DFT results

Formula; Symmetry; System; experiment; Functional; Remark; Result
tetragonal PbTiO3 (100)/tetragonal Cu2CdGeSe4 (001) heterointerface; -; -; -; r2SCAN+rVV10 with HSE06 band edges; -; "valence band lineup (PbTiO3 measured from Cu2CdGeSe4) -0.80 eV; conduction band lineup (PbTiO3 measured from Cu2CdGeSe4) 1.23 eV"
SrLaGa2; #11; (010) slab, 10.8 Å film; -; HSE; doubtful: it includes the strain energy of another functional's geometry; specific surface energy 0.89 J m-2
delafossite AgFeO2; #166; at 300 K; -; r2SCAN+U; -; "lattice thermal conductivity along the a axis 17 W/m·K; κ_L,b 17 W/m·K; κ_ph ∥ c 27 W/m·K"
NaCl-type ScSe; -; Mo substituting for Sc, 1 in 16; -; r2SCAN-L; doubtful: it includes the strain energy of another functional's geometry; energy of substitution 3.44 eV
LaAu2Ge2; #139; Zn substituting for Au, 1 in 10; -; r2SCAN+SOC; -; DOS near E_F (about ±0.4 eV) 0.260 states/eV per atom
YRh3Al2; P6/mmm; on the lattice of YCu3Al2; -; r2SCAN+SOC; -; DOS near E_F (about ±0.2 eV) 0.600 states/eV per atom
ThZn4; I4/mmm; -; volume = 18.91 Å³/atom (diffraction); r²SCAN; -; volume 18.5 Å3/atom
MnAl6Sn2; P-62m; -; -; HSE; -; magnetic moment per atom 0.14 μB/atom
La3GdCu2O8; #99; -; -; r2SCAN+U; -; "Gd 4f orbital occupancy per atom 7.1; occupied Gd 4f band centre relative to the VBM -2.30 eV; Cu 3d orbital occupancy per atom 9.3; occupied Cu 3d band centre relative to the VBM -3.87 eV; O 2p orbital occupancy per atom 4.8; occupied O 2p band centre relative to the VBM -1.73 eV"
BaAg6Zn6; #71; -; -; r²SCAN; -; "plasma frequency 5.61 eV; Fermi velocity v_F (rms) 8.13 ×10⁵ m/s; λ × ρ_0 13.5 ×10⁻¹⁶ Ω m²; plasma frequency along the direction where it is lowest 5.39 eV; maximum plasma energy ħω_p 5.92 eV; ρλ product along the best axis 12.4 ×10⁻¹⁶ Ω m²"
MgMnAs2O7; P21/c; -; -; r2SCAN+U; -; "main component V_zz of the EFG tensor at Mg 0.63 ×10²¹ V/m²; magnesium electric field gradient (EFG) asymmetry parameter 0.97; Mg quadrupolar coupling constant C_Q (absolute value) 3.04 MHz; highest pure quadrupole resonance frequency of magnesium 0.808 MHz; main component V_zz of the EFG tensor at Mn 5.94 ×10²¹ V/m²; manganese electric field gradient (EFG) asymmetry parameter 0.10"
Yb(OH)2Cl; #11; at 300 K; -; r2SCAN+rVV10; -; "v_median of heat carriers along the axis of smallest κ 1.7 km s⁻¹; median relaxation time of heat-carrying phonons along the lowest-κ direction 20 ps"
FrFeTe2; #71; -; -; r2SCAN+rVV10; -; "formation energy relative to the convex hull 0.0 meV/atom; mass density 5.77 g/cc; DFT+SOC formation energy -0.639 eV atom⁻¹"
Y15HfO24; C2; -; -; r²SCAN; -; "main component V_zz of the EFG tensor at Hf -11.2 ×10²¹ V/m²; hafnium electric field gradient (EFG) asymmetry parameter 0.42; Hf quadrupolar coupling constant C_Q (absolute value) 915 MHz; highest pure quadrupole resonance frequency of hafnium 193 MHz"
Pm-3m NiAl(110) on Cmc21 Si2N2O(110); -; -; -; r2SCAN+rVV10; -; "shortest interfacial contact distance 1.86 Å; dipole-induced potential shift at the interface -0.336 eV"
MgVP2O7; #2; -; -; HSE; -; theoretical direct band gap 3.59 eV
AlInPSb; Pm; -; -; PBE0; -; theoretical band gap 1.55 eV
CaFe2O2(PO4)2; #70; -; -; r2SCAN+U; -; formation energy -2.19 eV atom⁻¹
ErOs; #221; -; -; r²SCAN; -; bulk modulus B 149 GPa
fergusonite LaNbO4; -; at 600 K; -; r²SCAN; -; "cubic-to-harmonic force ratio in percent at classical thermal displacements 21; 4ph percentage of the scattering rate of heat-carrying modes 27; percent of lattice heat conduction due to interband phonon tunneling 37"
Ag3Pt3NiSn; #38; -; -; PBEsol+DMFT; -; "largest paramagnetic-state d-shell local moment at long times 0.738 Bohr magnetons; largest unscreened (instantaneous) d-shell local moment 1.040 Bohr magnetons"
Na3U3NpN8; #166; -; -; r²SCAN; -; "shortest Np–N bond length 2.17 Å; shortest U–N bond length 2.27 Å; shortest Na–N bond length 2.70 Å"
TiZrNi; #107; -; -; DFT-LDA; -; volume 15.4 Å3/atom
KCu3Te2; C2/m; Cu vacancy, site 4i at 0.09 0 0.41, in the growth that favours it most; -; r2SCAN with HSE06 band edges; -; "E_form at the VBM (q = 0) 0.16 eV; E_form at the VBM (q = -1) 0.19 eV"
CrSi4O10; #2; -; -; r2SCAN+U; -; "main component V_zz of the EFG tensor at Cr -7.07 ×10²¹ V/m²; chromium electric field gradient (EFG) asymmetry parameter 0.14; Cr quadrupolar coupling constant C_Q (absolute value) 25.7 MHz; highest pure quadrupole resonance frequency of chromium 12.9 MHz"
KPrPdO3; C2/m; -; -; r²SCAN; -; bulk modulus B 81 GPa
C14H24Cl12MnN8Nb6; Fm-3m; -; -; r2SCAN+rVV10; -; m(Mn) 4.23 Bohr magnetons
Sc2MgAu4Zn; #166; -; -; r²SCAN; -; DOS at E_F with SOC 0.45 per eV per atom
BaPbMnSe3; #63; -; -; r2SCAN+rVV10; -; "hole mass parallel to the c-axis 0.33 m_e; hole effective mass along the a axis 1.3 m_e; m*_h,b 1.7 m_e"
Ba2YInTe5; #36; -; -; r2SCAN+rVV10 and r2SCAN; -; "frequency of the strongest Raman-active phonon 127 1/cm; percentage share of the strongest Raman line in the spectrum's area 50; absolute Raman efficiency of the dominant peak 8900 ×10⁻⁹ per cm per sr; total Raman scattering efficiency 18000 ×10⁻⁹ per cm per sr; mean ε_∞ 7.56"
K2Be2O3; #14; -; -; r²SCAN; -; volume 13.2 Å3/atom
TaNi2Te2S; P21/m; -; -; r2SCAN+rVV10; -; "imaginary part of the interband dielectric function at 0.5 eV 30; imaginary part of the interband dielectric function at 0.75 eV 16; imaginary part of the interband dielectric function at 1 eV 7.7; imaginary part of the interband dielectric function at 1.25 eV 7.8; imaginary part of the interband dielectric function at 1.5 eV 11; imaginary part of the interband dielectric function at 2 eV 13"